Calculated properties

With optB86b-vdW, we obtain for PtIrSe<sub>4</sub> [#10] an atomic volume of 20 A^3/atom. Calculations on barium complexed with oxygen in Ga<sub>35</sub>In<sub>1</sub>N<sub>36</sub> with VASP (HSE06 on PBE+U geometries) yield an energy of the defect level above the VB edge of 0.8591 eV, an emission energy of 1.84 eV and a radiative electron capture coefficient of 0.901 10⁻¹³ cm³/s. With r²SCAN, we obtain for Li3IrH2 [P-3m1] a crystallographic density D<sub>x</sub> of 6.35 g/cc, a ΔE vs. competing phases of 18 meV per atom and a DOS at E<sub>F</sub> of 0.22 per eV per atom. With r²SCAN, we obtain for Na6Au7 [R-3m] a crystallographic density D<sub>x</sub> of 9.27 g/cc, a ΔE vs. competing phases of 19 meV per atom, a cohesive energy E<sub>c</sub> of 2.68 eV/atom and a DOS at E<sub>F</sub> of 0.24 per eV per atom. Calculations on Gd<sub>6</sub>InSn [#225] with GGA-PBE yield a crystallographic density D<sub>x</sub> of 8.38 g/cc, a ΔE vs. competing phases of 7 meV per atom, a cohesive energy E<sub>c</sub> of 3.84 eV/atom and a DOS at E<sub>F</sub> of 0.99 per eV per atom. Calculations on Ta<sub>4</sub>Ni<sub>4</sub>GeSi<sub>3</sub> [#6] with r²SCAN yield a net magnetization of 0.0 μB/atom. With LDA, we obtain for the neutral Nb vacancy (next to 6 Se) in Nb<sub>2</sub>W<sub>2</sub>Se<sub>5</sub>Te<sub>3</sub> [#156] (36-atom host supercell, chemical potentials taken from the elemental phases) (remark: doubtful: it includes the strain energy of another functional's geometry) an E<sub>f</sub> of 4.8 eV. With r²SCAN, we obtain for Ac3NiAs6 [P21/m] a crystallographic density D<sub>x</sub> of 7.76 g/cc, a ΔE vs. competing phases of 143 meV per atom, a cohesive energy E<sub>c</sub> of 4.26 eV/atom and a DOS at E<sub>F</sub> of 0.45 per eV per atom. With PBE+D3(BJ), we obtain for MgZnCl<sub>4</sub> [#12] ((100)-plane biaxial strain: -1.6%) a lowest zone-center optical phonon frequency (negative if imaginary) of 92.12 cm^-1. Calculations on Ti<sub>2</sub>O<sub>3</sub>(SO<sub>4</sub>) [#180] with HSE yield a ΔE<sub>f</sub> of -2.4 eV/atom. With r²SCAN, we obtain for BaRh4Sn6 [P-6m2] a mean absorption cross section per unit volume of a small sphere in water at wavelengths from 700 to 1350 nm of 5.4 μm² per μm³ and a mean absorption cross section per unit volume of a small sphere in water at wavelengths from 400 to 700 nm of 17.3 μm² per μm³. With GGA-PBE, we obtain for SmZn2Ge2 [I4/mmm] an atomic volume of 19 A^3/atom. Calculations on antifluorite lithium telluride (uniaxial strain ∥ [111]: +1.2%) with GLLB-SC yield an electron effective mass m* of 0.37 mₑ. With r²SCAN, we obtain for LuMnCo<sub>4</sub> [#65] a maximum atomic magnetic moment μ<sub>max</sub> of 3.42 μB, a net magnetization of 1.35 T, a modulus of the electron spin polarization P(E<sub>F</sub>) of 63 % and a ferromagnetic stabilization energy relative to the lowest competing magnetic order of 112 meV per magnetic atom. With GGA-PBEsol, we obtain for rutile iridium oxide ((001)-plane biaxial strain: -2.4%) a lattice parameter a of 4.364 Å, a length of lattice vector c of 3.202 Å, a crystallographic density D<sub>x</sub> of 12.21 g/cc, a mean nearest-neighbour (NN) spacing of 1.923 Å, a shortest bond length from Ir to its first coordination sphere of 1.923 Å and a maximum distance from Ir to its first-shell neighbors of 1.978 Å. As measured, unstrained IrO2 (P42/mnm) has a = 4.505, c = 3.159 Å (powder) and a density of 11.7 g/cm³. With r²SCAN+rVV10, we obtain for Li<sub>2</sub>Mg<sub>2</sub>Te<sub>3</sub> [#166] a net magnetization of 0.0 μB/atom. With r²SCAN+U, we obtain for Fe<sub>3</sub>V<sub>3</sub>O<sub>10</sub> [#2] a crystallographic density D<sub>x</sub> of 4.84 g/cc and a ΔE vs. competing phases of 18 meV per atom. With r²SCAN, we obtain for Li2MgSi [R-3m] an atomic volume of 17 A^3/atom. Calculations on Li<sub>2</sub>Mg<sub>5</sub>Cu [#123] with a learned potential, quasi-harmonic to first order, on a structure that the potential relaxed and DFT didn't yield a MLIP-predicted CLTE at room temperature, averaged over the three axes of 22.0 ×10⁻⁶ K⁻¹, a Grüneisen parameter γ at room temperature (MLIP) of 1.20, a constant-volume temperature derivative of pressure at room temperature from a machine-learned force field of 2.36 MPa/K, an axial thermal expansivity along a at room temperature using a machine-learned force field of 16.9 ×10⁻⁶ K⁻¹, a linear thermal expansion coefficient along the b axis at room temperature from a machine-learned potential of 16.9 ×10⁻⁶ K⁻¹ and an α<sub>c</sub> (300 K, MLIP) of 32.3 ×10⁻⁶ K⁻¹. Calculations on ilmenite silver antimonate [#148] with r²SCAN yield an optical dielectric constant calculated with r2SCAN of 4.46. Calculations on BaPb<sub>3</sub>F<sub>8</sub> [#221] with GGA-PBEsol (remark: doubtful) yield a directionally averaged linear coefficient of thermal expansion (CTE) at room temperature of 26.45 ×10⁻⁶ K⁻¹ and a Grüneisen parameter at room temperature of 2.623. With r²SCAN, we obtain for LiYMg<sub>2</sub>Sn<sub>2</sub> [#164] a crystallographic density D<sub>x</sub> of 4.53 g/cc, a ΔE vs. competing phases of -5 meV per atom, a cohesive energy E<sub>c</sub> of 3.13 eV/atom and a DOS at E<sub>F</sub> of 0.18 per eV per atom. With anisotropic Eliashberg theory in PBEsol, we obtain for LaCo<sub>2</sub>SiB [#107] a superconducting critical temperature T<sub>c</sub> (anisotropic Migdal–Eliashberg) of 0.0 K. Calculations on Ta<sub>2</sub>Nb<sub>3</sub>TiC<sub>6</sub> [#6] with r²SCAN yield a lattice parameter a of 5.452 Å, a unit-cell parameter b of 3.152 Å, a length of lattice vector c of 7.715 Å, a crystallographic density D<sub>x</sub> of 9.526 g/cc, a mean nearest-neighbour (NN) spacing of 2.208 Å and an angle β between the conventional lattice vectors a and c of 90.03 degrees. Calculations on Cs2O2 [Immm] with r²SCAN yield an ε<sub>s</sub> of 7. Calculations on Ir<sub>5</sub>SiSb<sub>2</sub> [#140] with r²SCAN yield a net magnetization of 0.0 μB/atom. Calculations on RuIr [#166] (cell parameters taken from RuNi) with GGA-PBE yield a calculated band gap of 0.0 eV. Calculations on Na14F13 [Fm-3m] with an independent-particle absorption spectrum (r²SCAN, shifted to HSE06's gap) yield a birefringence at a wavelength of 589 nm of 0.000. With LDA, we obtain for ScB<sub>2</sub>C<sub>2</sub> [#127] a calculated band gap of 0.0 eV. With GLLB-SC, we obtain for B1 strontium sulfide (shear strain of +3% between the [001] and [110] directions) (remark: doubtful) an electron effective mass m* of 0.44 mₑ. With rev-vdW-DF2, we obtain for Ge2N2ICl [Pc] a crystallographic density D<sub>x</sub> of 4.18 g/cc and a ΔE vs. competing phases of 45 meV per atom. With r²SCAN, we obtain for Sc<sub>3</sub>BC [#166] a net magnetization of 0.0 μB/atom.